Formula, Space group, Case, Functional, Remark, Result, observed
CaK2Se2, "P-3m1, No. 164", under biaxial strain of -0.8% in the (10-10) plane, LDA, -, volume 29 A^3/atom, -
Ga2BNP2, "Cm, No. 8", -, PBEsol, -, ΔHf -0.3 eV/atom, -
VO(H2PO2)2·H2O, "C2/c, No. 15", -, r2SCAN+U+rVV10, -, average atomic basin volume of vanadium from Bader analysis 7.3 Å³; average atomic basin volume of hydrogen from Bader analysis 6.4 Å³; average atomic basin volume of phosphorus from Bader analysis 4.7 Å³; average atomic basin volume of oxygen from Bader analysis 15.6 Å³, -
Cs5PdAs2, P63/mmc, -, r2SCAN+rVV10, -, ⟨q_Bader⟩(Cs) 0.66 e; ⟨q_Bader⟩(Pd) -0.62 e; ⟨q_Bader⟩(As) -1.33 e, -
ZrTiSe4, "C2, No. 5", -, rVV10, doubtful: the gap is so narrow that the bands may be crossed or inverted, calculated direct band gap 0.082 eV, -
CaGa2S4 (calcium thiogallate), "Fddd, No. 70", "point defect V_S, Wyck. 32h, x/a = 0.0, y/b = 0.25, z/c = 0.67", r2SCAN with HSE06 band edges, further charges may be stable, zero-phonon line (ZPL) for hole capture at q = +1 2.02 eV; E_rel (h⁺ capture at q = +1) 1.56 eV; average vibrational quantum for hole capture by a center of charge +1 19 meV; lower bound on the HR factor for hole capture at charge +1 82.6; classical energy barrier for hole capture by multiphonon emission at charge +1 0.03 eV, -
In (110) on ZrSiS (001), -, -, r2SCAN+rVV10, -, work per unit area to separate the interface into two free surfaces 0.51 J/m²; minimum atom–atom distance between film and substrate 2.84 Å; contact potential difference Φ(In) − Φ(ZrSiS) -0.77 eV, -
Ti2C (dititanium carbide), "Fd-3m, No. 227", -, r²SCAN, -, EPC constant λ 0.18; relative contribution of the three lowest phonon branches to λ 18 %; superconducting Tc 0.00 K; anisotropic superconducting transition temperature 0.00 K; γ (with electron-phonon mass enhancement) 3.2 mJ/(K² mol of formula units); spin-summed Fermi-level DOS 0.39 per eV per atom, -
SrMgSb2, "Pnma, No. 62", -, r2SCAN+rVV10, -, energy above hull (E_hull) 21 meV per atom; cohesive energy (E_coh) 3.21 eV/atom; ρ_calc 4.95 g/cm^3; formation energy with SOC -0.868 eV/atom, -
EuNpO4, R-3m, -, r²SCAN, -, calculated band gap with SOC 0.00 eV, -
TeO3 (tellurium trioxide), "Pnna, No. 52", -, HSE06, -, calculated Eg^dir 3.31 eV; calculated band gap with SOC 3.31 eV; calculated lowest direct energy gap with spin–orbit effects 3.31 eV, "TeO3 (VF3-type rhombohedral (phase I, beta-TeO3), R-3c): band gap 3.25 eV (powder)"
H (hydrogen), "Pa-3, No. 205", -, r2SCAN+rVV10, -, calculated Eg^dir 10.56 eV, "H2 (solid, P63/mmc): optical gap 10.9 eV (electronic excitation threshold at zero pressure)"